Computed values

1T-TiSe2 (space group P-3m1), Pb substituting for Ti, 1 in 9 by r2SCAN+rVV10 => length of lattice vector a 3.611 Å, lattice parameter c 6.068 Å, ⟨d⟩ from the doped site to its 6 NNs 2.781 Å, per-atom volume change ΔV/V$_{0}$ 3.682 %
tetragonal Y$_{3}$Ge$_{2}$ (space group P4/mbm) by r2SCAN => length of lattice vector a 7.588 Å, lattice parameter c 4.257 Å, mass per unit volume 5.582 g/cc, average nearest-neighbor distance ⟨d$_{NN}$⟩ 2.893 Å, closest atom–atom distance 2.692 Å
D019 Co$_{3}$W, biaxial ε$_{∥}$ = +2.4%, (0001) plane by PBEsol => length of lattice vector a 5.167 Å, lattice parameter c 3.987 Å, mass per unit volume 12.99 g/cc, average nearest-neighbor distance ⟨d$_{NN}$⟩ 2.477 Å, shortest Co–neighbor distance in the first coordination shell 2.464 Å, longest Co–neighbour distance in the first coordination sphere 2.659 Å [measured: unstrained Co3W (Ni3Sn type (D0_19), P63/mmc): a = 5.13, c = 4.13 Å (X-ray diffraction)]
V5S8 (space group C2/m), Zr substituting for V (site 1 of 3), 1 in 10 by r2SCAN => length of lattice vector a 11.55 Å, unit-cell edge length b 6.997 Å, lattice parameter c 8.136 Å, ⟨d⟩ from the doped site to its 6 NNs 2.549 Å, per-atom volume change ΔV/V$_{0}$ 8.017 %
orthorhombic AlGaCuIr (space group Cmme) by r2SCAN => length of lattice vector a 5.034 Å, unit-cell edge length b 8.126 Å, lattice parameter c 5.237 Å, mass per unit volume 10.93 g/cc, average nearest-neighbor distance ⟨d$_{NN}$⟩ 2.526 Å
C8H6N2O2S4 (space group P-1), at 0.5 GPa by HSE06+D3 => length of lattice vector a 4.746 Å, unit-cell edge length b 5.469 Å, lattice parameter c 10.62 Å, mass per unit volume 1.792 g/cc, average nearest-neighbor distance ⟨d$_{NN}$⟩ 1.292 Å, shortest S–neighbor distance in the first coordination shell 1.628 Å [measured: C8H6N2O2S4 (P-1): a = 4.733, b = 5.627, c = 10.879 Å (single crystal, 298 K, single-crystal X-ray diffraction, on the paper's own axes)]
R-niobium(V) oxide, H$_{O}$ center (next to 2 Nb), on 1 of 30 sublattice sites by r2SCAN => length of lattice vector a 12.91 Å, unit-cell edge length b 3.841 Å, lattice parameter c 3.942 Å, ⟨d⟩ from the doped site to its 2 NNs 1.960 Å, per-atom volume change ΔV/V$_{0}$ -0.478 %
monoclinic GaIn$_{3}$TeS$_{3}$ (space group Pm), biaxial ε$_{∥}$ = -0.5%, (001) plane by r2SCAN => length of lattice vector a 4.858 Å, unit-cell edge length b 3.982 Å, lattice parameter c 10.71 Å, mass per unit volume 5.115 g/cc, average nearest-neighbor distance ⟨d$_{NN}$⟩ 2.515 Å, shortest Ga–neighbor distance in the first coordination shell 2.328 Å
tetragonal AlRe$_{2}$ (space group I4/mmm) by PBE => length of lattice vector a 2.999 Å, lattice parameter c 9.646 Å [measured: a = 2.98, c = 9.58 Å (powder)]
tetragonal NiMg$_{7}$O$_{8}$ (space group P4/mmm) by r2SCAN => length of lattice vector a 4.193 Å, lattice parameter c 8.378 Å, mass per unit volume 4.023 g/cc, average nearest-neighbor distance ⟨d$_{NN}$⟩ 2.088 Å
monoclinic Zr$_{3}$Al$_{2}$Zn$_{3}$N$_{8}$ (space group Cm), S$_{N}$ center (site 5 of 6), on 1 of 16 sublattice sites by r2SCAN => length of lattice vector a 11.44 Å, unit-cell edge length b 6.892 Å, lattice parameter c 5.365 Å, ⟨d⟩ from the doped site to its 4 NNs 2.315 Å, per-atom volume change ΔV/V$_{0}$ 2.849 %
rhombohedral Au$_{3}$Nb (space group R-3m) by PBEsol => length of lattice vector a 5.819 Å, lattice parameter c 7.108 Å, average nearest-neighbor distance ⟨d$_{NN}$⟩ 2.904 Å, average distance from Nb to its 12 nearest neighbors 2.907 Å
cubic barium zirconate by revPBE+D3 => length of lattice vector a 4.206 Å [measured: a = 4.2 Å (cubic perovskite)]
trigonal AlGa$_{2}$AsSb$_{2}$ (space group P3m1), under uniaxial strain of +0.75% in the [0001] direction by r2SCAN => length of lattice vector a 4.237 Å, lattice parameter c 10.48 Å, mass per unit volume 4.938 g/cc, average nearest-neighbor distance ⟨d$_{NN}$⟩ 2.562 Å, shortest Ga–neighbor distance in the first coordination shell 2.465 Å, longest Ga–neighbour distance in the first coordination sphere 2.671 Å
Hf2ZrSeTe5 (space group P3m1), Y substituting for Hf (next to 3 Se and 3 Te), 12.5% Y by r2SCAN+D3(BJ) => length of lattice vector a 3.961 Å, lattice parameter c 19.88 Å, ⟨d⟩ from the doped site to its 6 NNs 2.916 Å, per-atom volume change ΔV/V$_{0}$ 0.545 %
cubic Cu$_{4}$IrHf (space group F-43m) by r2SCAN => length of lattice vector a 6.793 Å, mass per unit volume 13.24 g/cc, average nearest-neighbor distance ⟨d$_{NN}$⟩ 2.534 Å